DFT results

compound & symmetry & case & functional & theoretical bandgap [eV] & experiment \\
\hline
MgSc2In3 & #10 & - & r2SCAN+D3(BJ)-ATM & 0.0 & - \\
Gd3ScO6 & #36 & - & DFT-HSE06 & 5.2 & - \\
NaInS2 & P-4m2 & - & DFT-HSE06 & 2.6 & NaInS2 (R-3m): band gap 2.3 eV \\
Co3Mn3S8 & #166 & - & DFT-HSE06 & 0.0 & - \\
Tl2Y2PaS6 & C2/m & - & DFT-HSE06 & 2.0 & - \\
CsGdS4 & #125 & - & DFT-HSE06 & 2.1 & - \\
MgCd2HgO4 & #160 & - & PBE0+SOC & 1.4 & - \\
NaInP2Se3S3 & #1 & on the lattice of NaAlP2Se3S3 & HSE06+D3 & 2.6 & - \\
RuPtPdCu & #216 & on the lattice of FePtPdCu & DFT-HSE06 & 0.0 & - \\
LuMoO4 & #15 & - & DFT-HSE06 & 1.5 & - \\
TaSi2 & #70 & - & DFT-HSE06 & 0.0 & TaSi2 (P6422): band gap 0 eV (a metal, no gap) \\
CsHg2PuBr8 & #2 & - & DFT-HSE06 & 2.8 & - \\